Computed values

[PBEsol] Ag1 Mg1 Ti1 Tl1 (F-43m, no. 216): lowest optical phonon at the zone centre (negative if imaginary) = 95.60 cm⁻¹
[r2SCAN] SrO2 (I4/mmm): volume = 13.9 Å³ per atom [expt.: volume 13.76 Å³/atom (diffraction)]
[PBE+U] Fe2OCl2 (Fddd): net moment = 0.00 μB per atom
[PBE] MgZnO2 (P-6m2), -2% biaxial strain in the (0001) plane: hole mass (harmonic mean over directions) = 1.020 m_e
[PBEsol] Cu2 Ga1 Zn1 (Fm-3m, no. 225): energy of formation = -0.09 eV per atom
[r2SCAN] In2 O4 Pb1 (Fd-3m, no. 227): energy of formation = -1.62 eV per atom
[PET-OMat-S (machine-learned potential)] LaLuO3 (P-6m2): volume = 20.0 Å³ per atom
[r2SCAN] Ag2CoO2 (P-3m1): energy of formation = -0.79 eV per atom